Simulation summary

Ca3Sn4Te7 (R3) was studied in r²SCAN+rVV10, where its volume per atom equals 32.2 A^3/atom. Rb2CaSnPo4 (P2/m, no. 10) was studied in r²SCAN+rVV10, where its volume per atom equals 39.5 A^3/atom. Within PBE, KMgP (P4/nmm, no. 129) is found to have a volume per atom of 25.3 A^3/atom. Na2CdSnS4 (I-4, no. 82) was studied in r2SCAN, where its volume per atom equals 26.7 A^3/atom. AlB2-type ZrB2 (P6/mmm) (-1.6% biaxial strain in the (11-20) plane) was studied in PBEsol, where its volume per atom equals 9.8 A^3/atom. Experimentally, unstrained ZrB2 (P6/mmm) has a volume of 10.18 Å³/atom (diffraction). Within r2SCAN, Ti2ON (I41/amd) is found to have a volume per atom of 9.6 A^3/atom. EuHCl (P4/nmm) was studied in r2SCAN, where its volume per atom equals 18.6 A^3/atom. Tc (Fm-3m) was studied in MS2, where its volume per atom equals 14.2 A^3/atom. In experiments on Tc (P63/mmc), the volume is 14.30 Å³/atom (diffraction). Within Stillinger-Weber (force field), zinc-blende ZnS (F-43m) is found to have a volume per atom of 19.7 A^3/atom. Experimentally, ZnS (F-43m) has a volume of 20.51 Å³/atom (diffraction). Within PET-OMAD-S (machine-learned potential), theta-Al2Cu (I4/mcm) (at 3 GPa) is found to have a volume per atom of 14.1 A^3/atom. When Al2Cu (I4/mcm) at ambient pressure is measured, the volume is 14.96 Å³/atom (diffraction). Within r2SCAN, CuFeF4 (I4/mcm) is found to have a volume per atom of 10.7 A^3/atom. CaMgPd2 (Fm-3m) was studied in r2SCAN, where its volume per atom equals 18.6 A^3/atom. Sb2Al2P3As (P3m1, no. 156) was studied in PBEsol, where its volume per atom equals 25.0 A^3/atom. Within r2SCAN, Sr3YS4 (R-3m, no. 166) is found to have a volume per atom of 25.5 A^3/atom. AlBP2 (P-4m2) was studied in LDA, where its volume per atom equals 15.4 A^3/atom. Zr2OsN2 (I4/mmm, no. 139) was studied in r2SCAN, where its volume per atom equals 12.6 A^3/atom.